DFT results

[r2SCAN] Ca2Si3S in P-3m1: atomic volume = 22.2 Å3/atom
[r2SCAN+rVV10] Na2LiInI6 in R3: atomic volume = 35.6 Å3/atom
[PBEsol] CdPb3SSeTe2 in Cm: atomic volume = 30.2 Å3/atom
[LDA] MnRh2Al3 in P4/mmm, -0.75% (001) biaxial strain: atomic volume = 12.4 Å3/atom
[PBEsol+D3] CaSn4 in I4/mmm: atomic volume = 28.9 Å3/atom
[r2SCAN+rVV10] C9H10O4 in P21: atomic volume = 9.0 Å3/atom [experimental value: volume 9.75 Å³/atom (298 K, diffraction)]
[HSE06] ordered Sc0.5Al0.5N in Pmc21: atomic volume = 12.1 Å3/atom
[r2SCAN] CuAu6Ga in I4/mmm: atomic volume = 16.5 Å3/atom
[r2SCAN] Ba2CdAs2 in Cmc21: atomic volume = 32.9 Å3/atom [experimental value: volume 32.18 Å³/atom (150 K, diffraction)]
[rVV10] NiNb2S4Se2 in C2/m: atomic volume = 20.4 Å3/atom
[r2SCAN] Ti3WO in P4/mmm: atomic volume = 13.9 Å3/atom
[PBEsol] tetragonal yttrium tantalate in I41/a: atomic volume = 12.1 Å3/atom [experimental value: YTaO4 (P2/c): volume 12.21 Å³/atom (diffraction)]